Computed values

formula	symmetry	system	functional	result	measured
CaCl₂	Fm3̄m, No. 225	-	PBEsol	lowest optical phonon frequency at Γ (imaginary shown as negative) 160.6 cm-1	-
CaAl2Se4	I-4	-	PBEsol	εs 11.2	-
Mo₂SrKO₆	F4̄3m, No. 216	-	r2SCAN+U	E_form -2.38 eV per atom	-
HfTi₃CN₃	P4mm, No. 99	-	r2SCAN+SOC	electronic density of states near the Fermi level (within about 0.2 eV) 0.347 states/eV per atom	-
Cs3Ag3Sb2	R-3m	-	HSE06	computed band gap Eg 1.78 eV	-
Hf₃CN₂	Immm, No. 71	-	PBEsol	E_form -1.64 eV per atom	-
Mg₃Sb	Pm3̄m, No. 221	-	r²SCAN	E_form -0.19 eV per atom	-
In₂Au	Fm3̄m, No. 225	under uniaxial strain of -1% in the [110] direction	PBEsol	ρ_calc 10.19 g/cm3; mean nearest-neighbor separation 2.821 Å; minimum first-shell distance around In 2.821 Å; distance from indium to the furthest atom in its first coordination sphere 2.832 Å; mean transverse normal strain 0.362 %	unstrained In2Au (Fm-3m): density 10.3 g/cm³
800 °C-grown Si_(1−x)Ge_x:B (x = 10%, B concentration 10^19.25 cm⁻³)	-	-	r2SCAN	log₁₀ of the free-hole density nh in cm⁻³ 19.25; acceptor ionisation energy 0.0254 eV	-
MnCrO₄H	Pm, No. 6	-	r²SCAN	modulus of rigidity (G) 130 GPa; modulus of elasticity in tension 318 GPa	-
MnMgNa₂Se₄	P2₁/m, No. 11	-	r²SCAN	volume 21.9 Å3/atom	-
Cu₄KS₃	P4/mmm, No. 123	-	r²SCAN	E_form -0.52 eV per atom	-
Co₂FeMn	P4mm, No. 99	uniaxial [100] strain of +1%, laterally clamped	r²SCAN	net magnetization 2.29 Bohr magnetons per atom	-
AlFeLiH₆	F4̄3m, No. 216	-	r²SCAN	ρ_calc 2.91 g/cm3; ΔE vs. competing phases 45 meV atom⁻¹; crystal binding energy relative to isolated atoms 2.84 eV per atom	-
GaTlRb₂F₆	F4̄3m, No. 216	-	HSE06	net magnetization 0.00 Bohr magnetons per atom	-
ScTiSi	Pnma	-	PBE	maximum magnetic moment on an individual atom 0.52 Bohr magnetons; Js 0.20 T; Fermi-level spin polarization magnitude 8 %; ferromagnetic stabilization energy relative to the lowest competing magnetic order 2 meV per magnetic atom	-
B2 MgY	Pm-3m	-	MEAM (force field)	volume 26.6 Å3/atom	volume 27.37 Å³/atom (diffraction)
anti-NiAs-type RhB	-	-	r²SCAN	net magnetization 0.00 Bohr magnetons per atom	-
InGaSSe	R3m	sheet, 2 layers	PET-MAD-S 1.6+D3(BJ) (machine-learned potential)	cleaving energy 0.31 J m-2	-
rock-salt HfN	Fm-3m	-2.4% biaxial strain in the (110) plane	PBEsol	ρ_calc 14.44 g/cm3; mean nearest-neighbor separation 2.197 Å; minimum first-shell distance around Hf 2.197 Å; distance from hafnium to the furthest atom in its first coordination sphere 2.245 Å; strain perpendicular to the (110) plane 1.871 %	unstrained HfN (cubic, Fm-3m): density 13.9 g/cm³
zinc-blende GaAs	-	under +2.25% shear between [110] and [001]	GW (G0W0 from PBE)	computed Eg (direct) 1.096 eV	unstrained GaAs (sphalerite, F-43m): band gap 1.43 eV (at Γ)
HgAgNO₃	Cm, No. 8	-	HSE06+D3	E_form -0.14 eV per atom	-
ZnIr₃Mg₂	P6₃/mmc, No. 194	-	PBEsol	E_form -0.19 eV per atom	-
RbBaNbO4	P-3m1	-	PBE	ρ_calc 4.42 g/cm3; ΔE vs. competing phases -37 meV atom⁻¹; crystal binding energy relative to isolated atoms 5.78 eV per atom	-
InGaAl2O6	Cm	-1.5% biaxial strain in the (010) plane	PBE0@PBE	computed Eg (direct) 5.440 eV	-
orthorhombic FeSe₂	-	(100) plane strained biaxially by +1.2%	PBEsol	cell length a 4.690 Å; b lattice parameter 5.763 Å; length of lattice vector c 3.591 Å; ρ_calc 7.315 g/cm3; mean nearest-neighbor separation 2.349 Å; minimum first-shell distance around Fe 2.349 Å	FeSe2 (Pnnm): a = 4.804, b = 5.784, c = 3.586 Å (diffraction, on the paper's own axes); unstrained FeSe2 (ferroselite, Pnnm): density 7.134 g/cm³ (298 K, X-ray cell volume)
Cr3Te4	C2/m	-	r²SCAN	ρ_calc 6.31 g/cm3; ΔE vs. competing phases -14 meV atom⁻¹; crystal binding energy relative to isolated atoms 3.25 eV per atom; Fermi-level density of states 0.32 per eV per atom	-
ordered Ga₀.₅Al₀.₅N	Pmn2₁, No. 31	(100) slab, 4.7-Å-thick slab	PBEsol	computed band gap Eg 1.65 eV	-
VZrC₂	R3̄m, No. 166	-	AM05	product of resistivity and electron mean free path in the ab plane 13.40 10⁻¹⁶ Ω m²; (ρλ)_c 8.788 10⁻¹⁶ Ω m²	-
GaAl₂P₂As	I4̄m2, No. 119	-	LDA	computed Eg (direct) 1.580 eV	-
SrCoNiAs2	I-4m2	-	SevenNet-l3i5 (machine-learned potential)	K0 55 GPa	-
Cd₃Li₂SiAs₄	P4̄2m, No. 111	-	HSE06	computed band gap Eg 0.92 eV	-